{"compound": "ScCuCsCl₅", "space_group": "C2/c", "method": "DFT-HSE06", "computed bandgap [eV]": 3.14}
{"compound": "cubic antiperovskite Ca₃GeO", "system": "Zr incorporated on the Ca sublattice (Zr_Ca), 1 in 21", "method": "DFT-r2SCAN", "computed energy gap between occupied and unoccupied states [eV]": 0.000}
{"compound": "IrAu8", "space_group": "I4/mmm", "system": "(110) surface, 6.1 Å film", "method": "r²SCAN+SOC", "electron work function [eV]": 5.13}
{"compound": "Rb2NiVS4", "space_group": "Fddd", "method": "r²SCAN+rVV10", "Bader partial charge averaged over Rb sites [e]": 0.83, "Bader partial charge averaged over Ni sites [e]": 0.52, "Bader partial charge averaged over V sites [e]": 1.54, "Bader partial charge averaged over S sites [e]": -0.93}
{"compound": "VNa₅Cl₈", "space_group": "Cmmm", "method": "DFT-HSE06", "largest unsigned sphere-projected magnetic moment among vanadium sites [Bohr magnetons]": 1.77}
{"compound": "AgGaTe2", "space_group": "I-42d", "method": "DFT-HSE06", "crystal density [g/cm3]": 5.817, "mean nearest-neighbour (NN) spacing [Å]": 2.681, "unit-cell parameter a [Å]": 6.381, "c-axis length [Å]": 12.14, "average bond length from Ag to its 4 closest atoms [Å]": 2.800, "experiment": "density 6.05 g/cm³ (chalcopyrite, X-ray), a = 6.3 Å (chalcopyrite, 300 K)"}
{"compound": "brannerite cadmium metavanadate", "method": "DFT-r2SCAN", "elastic constant C44 [GPa]": 49.9, "elastic constant C55 [GPa]": 41.7, "elastic constant C66 [GPa]": 56.6, "elastic constant C15 [GPa]": -7.2, "elastic constant C25 [GPa]": -22.2, "elastic constant C35 [GPa]": -29.7}
{"compound": "Mg8IrIn2", "space_group": "Immm", "method": "DFT-r2SCAN", "width of the hyperbolic region [eV]": 0.00, "average interband ε₂ between 800 and 2500 nm": 33}
{"compound": "Pt₄PdNi", "space_group": "P4/mmm", "method": "DFT-r2SCAN", "ε2^inter(0.5 eV)": 131, "ε2^inter(0.75 eV)": 65, "ε2^inter(1 eV)": 44, "ε2^inter(1.25 eV)": 35, "ε2^inter(1.5 eV)": 30, "ε2^inter(2 eV)": 20}
{"compound": "PtSi₂", "space_group": "Fm-3m", "method": "TPSS", "average volume per atom [Å3/atom]": 16.1}
{"compound": "Sr2FeTaO6", "space_group": "P4/mmm", "system": "+3% biaxial strain in the (001) plane", "method": "vdW-DF-cx", "computed bandgap [eV]": 0.00, "experiment": "Sr2FeTaO6 (alloy, Pnma): band gap 2.08 eV (nanostructure, diffuse reflectance)"}
{"compound": "ThTe2", "space_group": "Immm", "method": "HSE06 with spin-orbit coupling", "computed bandgap [eV]": 0.00}